Computed values

rhombohedral CaMo6Te8 in R-3
functional: r²SCAN+rVV10
E_f: -0.5 eV/atom

orthorhombic Ce2GaNbN5 in Cmc2_1
functional: r2SCAN
Ce 5d PDOS at EF (states/eV/Ce atom): 0.068
Ce 4f PDOS at EF (states/eV/Ce atom): 1.29
Ga 4s PDOS at EF (states/eV/Ga atom): 0.001
Ga 4p PDOS at EF (states/eV/Ga atom): 0.003
Nb 4d PDOS at EF (states/eV/Nb atom): 0.23
N 2p PDOS at EF (states/eV/N atom): 0.021

orthorhombic Nb12Sn3As in Pmmm, 119Sn Mössbauer resonance
functional: r2SCAN
mean isomer shift δ with respect to CaSnO3 or SnO2: 1.40 mm/s

rhombohedral Mg4RhPd2Ag in R-3m, -1.5% biaxial strain in the (11-20) plane
functional: vdW-DF2
electronic density of states near the Fermi level (within about 0.2 eV): 0.409 states/eV per atom

CaTi3VSiN3 in Cmcm, (010) surface
functional: r2SCAN
surface energy per unit area: 0.5 J/m^2

monoclinic Rb3AcTh2Te6 in C2/m
functional: r²SCAN+rVV10
mean Rb Bader volume: 29.6 Å^3
mean Ac Bader volume: 28.3 Å^3
mean Th Bader volume: 25.8 Å^3
mean Te Bader volume: 50.4 Å^3

RhTi6N4 in Cmcm
functional: r2SCAN
ε1 at 633 nm: -4.8
dielectric loss factor ε″ at 633 nm wavelength: 17

triclinic Li2PbUBr8 in P-1
functional: r²SCAN+U
energy above the convex hull: 27 meV atom⁻¹
D_calc: 4.54 g/cm^3

tetragonal CuBeO2 in P-4m2, temperature: 300
functional: Boltzmann equation in PET-OMat, on a structure that the potential relaxed and DFT didn't
coherence fraction κC/κL at 300 K (MLIP, BTE): 1.00 %
Γ_4ph/Γ_total of heat-carrying modes (300 K, BTE, ML potential): 5.0 %
thermal-conductivity-weighted median phonon mean free path at 300 K from the BTE with a machine-learning interatomic potential: 54.0 nm
lattice contribution to the a-axis thermal conductivity at 300 K (MLFF + BTE): 36.58 W/(m·K)
MLIP-BTE κl ∥ b at 300 K: 36.58 W/(m·K)
c-axis lattice thermal conductivity at 300 K from the Boltzmann transport equation with a machine-learned potential: 18.58 W/(m·K)

tetragonal LaRu2Ga2 in I4/mmm
functional: r2SCAN
worst-axis ρ0λ: 17.0 ×10⁻¹⁶ Ω m²

monoclinic Li3SbO4 in C2/m
functional: r2SCAN
mean atomic volume: 9 Å³/atom
experiment: Li3SbO4 (P2/c): volume = 9.49 Å³/atom (293 K, diffraction)

triclinic C20H24F6N6O2Si in P-1
functional: r²SCAN+rVV10
ΔE(VB1–VB2): 0.06 eV

monoclinic Pd2RhTe6 in C2/m
functional: r²SCAN+rVV10
hyperbolic bandwidth: 0.00 eV
mean interband ε″ (800–2500 nm): 27

VAu in P21/m
functional: r2SCAN
remark: without LO-TO splitting
top zone-centre optical mode: 272 1/cm

Fe3Co3Pt2 in Fmmm, -2.25% biaxial strain in the (010) plane, other dimensions held
functional: EAM (force field)
energy relative to the unstrained structure: 14.44 meV atom⁻¹
mean in-plane normal stress in the tension-positive convention: -9.132 GPa

rhombohedral Mn3VS6 in R3
functional: r²SCAN+SOC
orbital moment of V for c-axis magnetisation: -0.026 Bohr magnetons
orbital magnetic moment of vanadium with spins along the a axis: -0.029 Bohr magnetons